When NiO6Sr2Te (C2/m) is measured, the optical gap is 3.71 eV (from a Tauc plot for direct transitions, at 298 K, by diffuse reflectance, on a powder) and the band gap is 3.97 eV (powder, diffuse reflectance). When monoclinic double perovskite NiO6Sr2Te is calculated with GW (G0W0 from r2SCAN), the computed direct gap E_g^dir is 3.61 eV, the computed E_g (with SOC) is 3.58 eV, the Z factor at the valence band edge is 0.70 and the spectral weight of the quasiparticle peak at the CBM is 0.81.
When AlGeSi2Te (No. 166) is calculated with HSE06, the computed direct gap E_g^dir is 1.70 eV.
When CaRuO4 (P-1) is calculated with r²SCAN, the computed direct gap E_g^dir is 0.97 eV.
When LaIn2Br5 (Pnma) is calculated with HSE06, the computed direct gap E_g^dir is 3.06 eV and the computed E_g (with SOC) is 2.98 eV.
When Ni3Ti5Cl24 (C2/m) is calculated with r2SCAN+U+rVV10, the computed direct gap E_g^dir is 1.01 eV.
We ran r2SCAN+rVV10 on CuC4N10H10Br2 (No. 2) and found that its computed direct gap E_g^dir is 1.47 eV.
When NaCoCl4 (P-1) is calculated with r2SCAN+U, the computed direct gap E_g^dir is 1.19 eV.
When C15H16N2O3S (No. 2) is calculated with HSE06, the computed direct gap E_g^dir is 3.75 eV and the computed E_g (with SOC) is 3.73 eV.
We ran HSE06 on FeZr3Ru2Te3 (Imm2) and found that its computed direct gap E_g^dir is 2.05 eV and its computed E_g (with SOC) is 1.88 eV.
When KY3Ag2Se6 (C2/m) is calculated with HSE06, the computed direct gap E_g^dir is 2.83 eV and the computed E_g (with SOC) is 2.43 eV.
When Cl6Cs3NaRb2 (No. 12) is calculated with HSE06, the computed direct gap E_g^dir is 6.16 eV and the computed E_g (with SOC) is 6.12 eV.
In experiments on BaSe (phase not stated), the smallest direct gap is 3.66 eV (2 K, at X). When BaSe (No. 63) is calculated with HSE06, the computed direct gap E_g^dir is 2.23 eV.